First-principles data

DFT (r2SCAN) predicts that molybdenum tetraboride(10-10) surface (space group P63/mmc) has a surface energy σ of 2.87 J/m2.
DFT (r2SCAN) predicts that FeCoGa (space group P-3m1) has an elastic constant C11 of 266 GPa, an elastic constant C12 of 127 GPa, an elastic constant C13 of 68.2 GPa, an elastic constant C33 of 347 GPa, an elastic constant C44 of 47.9 GPa and an elastic constant C14 of -47.4 GPa.
DFT (r2SCAN) gives Co12Ni17 (space group I-43m) a highest magnetic moment on any atom of 2.00 μ_B, a magnetization of 1.27 T, an unsigned degree of spin polarisation at EF of 67 % and an energy of the lowest non-ferromagnetic order relative to the ferromagnetic state of 86 meV per magnetic atom.
DFT (r2SCAN) predicts that ScAuSi (space group P-62m) has a R at λ = 450 nm of 46 %, a R at λ = 550 nm of 49 %, a R at λ = 633 nm of 48 % and a R at λ = 650 nm of 48 %.
r2SCAN+rVV10 gives Ag7SbTe6 (space group R3) an average Ag Bader charge of 0.15 e, an average Sb Bader charge of 0.62 e and an average Te Bader charge of -0.28 e.
r2SCAN+rVV10 predicts that palladium(II) sulfite (space group P21/m) (300 K) has a thermal-conductivity-weighted median phonon group velocity of 3.3 km s⁻¹.
DFT (r2SCAN) predicts that Sc3Mn2RuGe3 (space group Amm2) has a largest local spin moment inside an integration sphere of 3.58 μ_B and a relative energy of the lowest-lying non-altermagnetic spin structure (lowest altermagnet taken as zero) of -32 meV per magnetic atom.
r2SCAN+rVV10 predicts that Rb2LiCl3 (space group Cmcm) has a Rb 4p orbital occupancy per atom of 6.0, an occupied Rb 4p band center relative to the valence band maximum of -8.53 eV, a Cl 3p orbital occupancy per atom of 5.8 and an occupied Cl 3p band center relative to the valence band maximum of -0.75 eV.
DFT (r2SCAN) gives orthorhombic monostrontium ruthenate a dω/dP of the highest-frequency phonon of 7.9 cm-1/GPa, a Grueneisen coefficient of the highest-lying vibrational mode of 2.37, a minimum mode Grüneisen parameter γ_min (ω ≥ 50 cm-1) of 0.36 and a B0 of 190 GPa. Measurements on SrRuO3 (Pnma) find a bulk modulus of 192 GPa (orthorhombic perovskite, powder, 300 K, high-pressure XRD equation of state).
DFT (r2SCAN) gives CoRhIr (space group Imm2) a mean ε2 over 800–2500 nm (interband only, no Drude term) of 82.
r2SCAN+rVV10 gives W3Se10 (space group C2) a ΔEf of -0.39 eV atom⁻¹.
hybrid DFT (HSE06) gives Be4B6O12S (space group I-43m) a theoretical energy gap of 9.09 eV.
DFT (r2SCAN) gives LaCu2SbAs (space group P4/nmm) an avg. Bader vol. (La) of 22.4 Å3, an avg. Bader vol. (Cu) of 14.7 Å3, an avg. Bader vol. (Sb) of 28.4 Å3 and an avg. Bader vol. (As) of 21.3 Å3.
DFT-PBEsol predicts that CsLi2As (space group Pmmn) has a crystallographic density Dx of 3.530 g/cm^3, a mean nearest-neighbor separation of 2.827 Å, a lattice parameter along the a axis of 4.468 Å, a length of lattice vector b of 6.974 Å, a lattice constant c of 6.693 Å and a mean As-site bond distance (CN = 6) of 2.607 Å.
DFT (r2SCAN) predicts that the (100) surface of epsilon-FeSi (space group P213) (ending in FeSi over FeSi) has a WF of 4.30 eV.
DFT (r2SCAN) gives the 119Sn Mössbauer parameters of CuAu2Sn4 (space group C2/m) a ⟨δ⟩ relative to CaSnO3 or SnO2 of 2.45 mm/s.
hybrid DFT (HSE06) gives BNO4 (space group Cc) a theoretical minimum direct energy gap of 3.74 eV.
r2SCAN+rVV10 with HSE06 band edges predicts that F-43m AlAs(110) on Fm-3m ZrO2(110) has a valence band lineup (AlAs measured from ZrO2) of 3.16 eV and a conduction band lineup (AlAs measured from ZrO2) of 0.14 eV.
DFT (r2SCAN) predicts that Er2Cu2In (space group P4/mbm) has a superconducting gap variation over the Fermi surface (r2SCAN) of 40 %, a ξ_clean (r²SCAN) of 271 nm, a defect-free London length λL of 62 nm, a r2SCAN-calculated λ × mean-squared phonon energy of 83 meV² and a logarithmic average phonon frequency ω_log in r2SCAN of 10.3 meV.
r2SCAN+rVV10 shifted to the HSE06 gap gives C2H6KO6P (space group P21/c) a photon energy at which the direct absorption coefficient reaches 1 μm⁻¹ of 7.05 eV, a theoretical optical absorption onset relative to Eg of 0.05 eV, a photon energy at which the direct absorption coefficient reaches 10 μm⁻¹ of 7.09 eV, an α_direct at λ = 589 nm of 0.00 per μm and a theoretical maximum power conversion efficiency of a 0.5 μm thick solar cell from direct absorption of 0.0 %.
DFT (r2SCAN) gives SmTaO4 (space group P2/c) (at 600 K) a cubic-to-harmonic force ratio in percent at classical thermal displacements of 20, a 4ph percentage of the scattering rate of heat-carrying modes of 8 and a percentage of κ_lat carried by phonon coherences of 12.
DFT (r2SCAN) predicts that Sc4InGeN2 (space group P-6m2) has a B0 of 119 GPa.
hybrid DFT (HSE06) predicts that Rb2Hf3O6(O2) (space group C2/m) has a theoretical minimum direct energy gap of 3.18 eV and a crystallographic density Dx of 6.05 g/cm^3.
DFT (r2SCAN) predicts that BiAlTaO6 (space group P312) has a density of electronic states at εF of 0.31 per eV per atom.
DFT (r2SCAN) predicts that Hf2SnSb3 (space group P-4m2) has a theoretical energy gap of 0.00 eV.
hybrid DFT (HSE06) gives a disordered solid solution of La1.792Lu0.208O3 (space group Ia-3) a theoretical E_gap with SO coupling of 4.81 eV.
RPA gives tetragonal strontium acetylide (r²SCAN-relaxed geometry) a ΔEf of -0.24 eV atom⁻¹. When it is measured, the formation enthalpy is -84.5 kJ/mol (tetragonal, 298 K).
hybrid DFT (HSE06) gives zinc on the silicon site (8-fold site) in CaNi4Si6 (space group I-42m) (on 1 of 18 sublattice sites) an average DOS within approximately ±0.4 eV of the Fermi level of 0.264 states/eV per atom.
r2SCAN+U predicts that vanadium(IV) oxide (space group Pnma) has an energy above the convex hull of 75 meV/atom and a crystallographic density Dx of 4.17 g/cm^3. Measurements on VO2 (P21/c) find a density of 4.65 g/cm³.
rVV10 predicts that CI3F (space group Pnma) has a cell volume per atom of 30.8 A^3/atom.
DFT-PBEsol gives BeZn3Te4 (space group P-43m) ((001)-plane biaxial strain: +3%, cell clamped out of plane) a total (electronic + ionic) dielectric constant of 11.5.
r2SCAN+U shifted to the HSE06 gap predicts that Sr5Cr3O12Cl (space group P63) has a theoretical optical absorption onset relative to Eg of 0.02 eV, a photon energy at which the direct absorption coefficient reaches 10 μm⁻¹ of 4.79 eV, an α_direct at λ = 589 nm of 0.00 per μm and a theoretical maximum power conversion efficiency of a 0.5 μm thick solar cell from direct absorption of 9.9 %.